Formula & Space group & Case & Theory & Result & expt. \\
\hline
Be1 Cd1 P4 Sn2 & I$\bar{4}$ & - & DFT (r2SCAN) & maximum phonon wavenumber 528 cm^-1; highest Γ-point LO phonon wavenumber 528 cm^-1; centroid of the phonon DOS 248 cm^-1; T$_D$ derived from the average phonon frequency 475 K; widest gap in the phonon density of states 117 cm^-1; zero-point energy 46.0 meV/atom & - \\
Cl$_6$KNaSr$_2$ & R3, rhombohedral & +2.25% [11$\bar{2}$0] uniaxial strain & hybrid DFT (HSE06) & electron effective mass 0.44 m_e & - \\
O$_4$ScV & Cmcm, orthorhombic & - & DFT (PBEsol) & volume per atom 12.9 Å^3/atom & O4ScV (I41/amd): volume 11.79 Å³/atom (296 K, diffraction) \\
IrMoNi & Imm2, orthorhombic & - & DFT (r2SCAN) & Ni quadrupolar coupling constant C$_Q$ (absolute value) 4.04 MHz; position of the highest-frequency peak in the nickel NQR spectrum 2.15 MHz & - \\